orthorhombic lead gallium aluminum sulfide (Pb2GaAlS5) (space group Cmc21, no. 36) / r²SCAN / number of 3p electrons per aluminum atom in filled states 1.6 / number of 3p electrons per sulfur atom in filled states 4.7 / barycentre of the filled part of the S 3p band referenced to the valence band edge Ev -2.71 eV
orthorhombic CuPSe (space group Pnma, no. 62) / GGA-PBEsol / electronic DOS in a window of about ±0.4 eV centered on the Fermi energy 0.214 states/eV per atom
triclinic AgGaP2Se5S (space group P1, no. 1) / GW (G₀W₀@PBEsol) / calculated min. direct gap 1.669 eV
tetragonal intermetallic Pd6ZnIn (space group P4/mmm, no. 123) / r²SCAN / orbital-resolved DOS at EF for Pd 4d (eV⁻¹ per Pd atom) 0.94 / orbital-resolved DOS at EF for Zn 3d (eV⁻¹ per Zn atom) 0.019 / orbital-resolved DOS at EF for In 5s (eV⁻¹ per In atom) 0.22 / orbital-resolved DOS at EF for In 5p (eV⁻¹ per In atom) 0.14
(001) tetragonal CsBrF surface (space group I4/mmm, no. 139), F termination above Cs / r2SCAN+rVV10 / surface formation energy 0.2 J/m^2
trigonal cobalt titanium tungsten oxide (CoTiWO6) (space group P-31c, no. 163), (2-1-14) slab, half a plane of O termination above O, half a plane of O and CoTiW / r2SCAN+U / height of occupied surface states above the valence-band maximum (VBM) 0.22 eV / half the trace of the surface stress tensor (tensile positive) -0.4 N/m
cubic gadolinium nickel oxide (GdNi7O12) (space group Im-3, no. 204) / r2SCAN+U / formation energy from the elements -1.3 eV per atom
triclinic C16H16ClNO2 (space group P-1, no. 2) / r2SCAN+rVV10 / electron m* (∥ a) 4.9 m₀
monoclinic barium arsenide (BaAs) (space group C2/m, no. 12) / r2SCAN+rVV10 / effective electron mass at 17° to the [101] direction 0.48 m₀ / me* along b 0.74 m₀ / effective electron mass at 26° to the [10−1] direction 1.1 m₀
triclinic magnesium vanadium oxide (MgV4O10) (space group P-1, no. 2) / r2SCAN+U / Néel transition temperature 11 K / molecular-field ordering temperature 18 K / θCW 7.0 K / magnon bandwidth 14 meV / max. magnon speed 2.8 km s⁻¹ / minimum spin-wave velocity 1.3 km s⁻¹
orthorhombic ordered InP0.6Sb0.4 (space group Imm2, no. 44) / GAM / formation energy from the elements 0.0 eV per atom
amorphous Ga45In40Sn15 oxide / r2SCAN+rVV10 (remark: a learned potential made the glass) / material density 6.116 g/cm^3 / Young's modulus 115.303 GPa / ⟨CN_cation⟩ 5.142 / mean nearest-neighbour bond distance 2.032 angstrom / formation energy E_f -1.873 eV per atom
tetragonal intermetallic TiNiRh2 (space group P4/mmm, no. 123) / r²SCAN / elastic constant C11 347 GPa / elastic constant C12 165 GPa / elastic constant C13 181 GPa / elastic constant C33 323 GPa / elastic constant C44 151 GPa / elastic constant C66 162 GPa
Ni2CoSbO6 (space group P1) / r2SCAN+U shifted to the HSE06 gap / calculated E_onset − Eg 0.08 eV / direct absorption edge (α = 10 μm⁻¹) 2.48 eV / α_dir(589 nm) 0.00 per μm / maximum theoretical PV efficiency for a 0.5-micrometer-thick absorber (direct absorption only) 14.5 %
Cs2TiO(P2O7) (space group Pnma) / r²SCAN / E_hull 8 meV/atom / cohesion energy 5.41 eV per atom / D_calc 3.54 g/cm^3
rock-salt GaN (space group Fm-3m, no. 225) / HSE / average volume per atom 9 Å³ per atom; vs measured: GaN (P63mc): volume 11.52 Å³/atom (diffraction)